Crystal & Space group & Case & measured & Theory & Remark & Result \\
\hline
calcium metagermanate & P-1 & Sb atom occupying a Ge lattice site (Sb_Ge), Wyckoff site 2i, x = 0.15, y = 0.91, z = 0.22 & - & r2SCAN with HSE06 band edges & further charges may be stable & ZPL for capture of a valence-band hole (initial charge state -1) 3.57 eV; reorganisation energy λ for hole capture by a centre of charge -1 1.24 eV; average vibrational quantum for hole capture by a center of charge -1 58 meV; lower bound to the Huang-Rhys S factor for hole capture at a centre in charge state -1 21.5; PL peak position for radiative hole capture by the -1 charge state 2.33 eV \\
ordered Ba0.25Sr0.75TiO3 & Im-3m & - & Ba0.25Sr0.75TiO3 (alloy, Pm-3m): band gap = 3.4 eV (film, UV-vis spectrophotometry) & hybrid DFT (HSE06) & - & calculated electronic band gap 3.4 eV \\
RbNa2Au3P2 & R-3m & - & - & DFT (r2SCAN) & - & electron density-of-states effective mass 0.84 m_e; effective density of states at the conduction band edge at 300 K 1.9e+19 per cm³; energy separation to the next conduction band 1.34 eV; mh* 0.34 m_e; mdh* 0.74 m_e; valence band effective density of states Nv at 300 K 1.6e+19 per cm³ \\
Zr6IrPd & I4/mmm & - & - & DFT (r2SCAN) & - & mean Bader atomic volume of zirconium 19.0 Å3; mean Bader atomic volume of iridium 26.3 Å3; mean Bader atomic volume of palladium 21.9 Å3 \\
Ba2ScO3Cl & P4/nmm & - & - & DFT (r2SCAN) & - & energy above hull (E_hull) 0.0 meV atom⁻¹; E_coh per atom 5.87 eV per atom; crystallographic density Dx 5.10 g/cm3 \\
Cmcm AgCuS(010) on F-43m CdS(110) & - & - & - & r2SCAN+rVV10 with HSE06 band edges & - & valence band offset ΔEv (positive if lower in CdS) 1.76 eV; conduction band offset ΔEc (positive if lower in CdS) 0.78 eV \\
SrAuO2 & Pmma & - & - & DFT (r2SCAN) & - & mean Bader atomic volume of strontium 16.2 Å3; mean Bader atomic volume of gold 20.2 Å3; mean Bader atomic volume of oxygen 12.8 Å3 \\
Sr2AgBi & Fm-3m & - & - & r2SCAN+rVV10 shifted to the HSE06 gap & - & long-wavelength index of refraction 6.86; electronic dielectric constant 47.1; n at 589 nm 3.49; E_onset (direct absorption, α = 1/μm) 0.30 eV; calculated offset of the absorption onset above the band gap 0.24 eV; E_onset (direct absorption, α = 10/μm) 0.50 eV \\
ordered MgHf0.5Zr0.5N2 & P2/m & -1% isotropic strain within the (001) plane & - & rev-vdW-DF2 & - & calculated minimum vertical band gap 1.230 eV \\
La3Cu3In & Cmcm & - & - & DFT (r2SCAN) & - & Cu–Cu nearest-neighbor distance 2.54 angstrom; shortest Cu–In distance 2.80 angstrom; shortest La–Cu distance 3.06 angstrom \\
a-Ge27.3Bi7.3O65.5 & - & - & - & r2SCAN+rVV10 & a learned potential made the glass & harmonic vibrational heat capacity per unit mass at 100 K 0.186 J/g·K; harmonic vibrational heat capacity per unit mass at 150 K 0.260 J/g·K; harmonic vibrational heat capacity per unit mass at 200 K 0.317 J/g·K; harmonic vibrational heat capacity per unit mass at 250 K 0.362 J/g·K; harmonic vibrational heat capacity per unit mass at 300 K 0.397 J/g·K; harmonic vibrational heat capacity per unit mass at 400 K 0.446 J/g·K \\
AlB3N3P & Cm & - & - & vdW-DF2 & doubtful: it includes the strain energy of another functional's geometry & formation energy from the elements -0.7 eV per atom \\
trigonal erbium(III) hydride & - & mobile electrons & - & hybrid DFT (HSE06) & - & thermopower S with 1e+18 carriers/cm³ at 300 K -282 uV/K; thermopower S with 1e+19 carriers/cm³ at 300 K -185 uV/K; thermopower S with 1e+20 carriers/cm³ at 300 K -56 uV/K \\
La4Pd12Au & Im-3m & - & - & DFT (r2SCAN) & metallic, and in good metals electrons carry most of the heat & ratio of bulk to shear moduli (K/G) 4.90; speed of longitudinal sound waves 3.86 km s⁻¹; transverse acoustic velocity 1.55 km s⁻¹; average speed of sound 1.75 km s⁻¹; Debye temperature θD 195 K; minimum lattice thermal conductivity 0.54 W/(m·K) \\
Ca3Ag8Ga3 & Immm & - & - & DFT (r2SCAN) & - & calculated electronic band gap 0.0 eV \\
AgCuCdSiSe4 & I-4 & P atom occupying a Si lattice site (P_Si) & - & r2SCAN with HSE06 band edges & - & emission bandwidth at 300 K for hole capture by a center of charge 0 0.29 eV \\